Simulation summary

Experimentally, BaMoO4 (I41/a) has a linear thermal expansion coefficient of 8.53 10⁻⁶/K (powder, 298 to 1273 K, high-temperature X-ray diffraction), a heat capacity of 114.7 J/(mol K) (298 K) and a standard entropy of 144.3 J/(mol K) (298 K). With PET-OMAD-S (machine-learned potential), we obtain for scheelite-type barium molybdate (BaMoO4) a lowest ω_opt(Γ) (< 0 if imaginary) of 73.72 cm⁻¹, an isotropically averaged linear thermal expansion coefficient (TEC) at 300 K of 14.01 10⁻⁶/K, a heat-capacity-weighted average of the mode Grüneisen parameters at 300 K of 1.266, a Cp (300 K) of 119.16 J/(mol K) and an entropy at 298.15 K of 153.78 J/(mol K).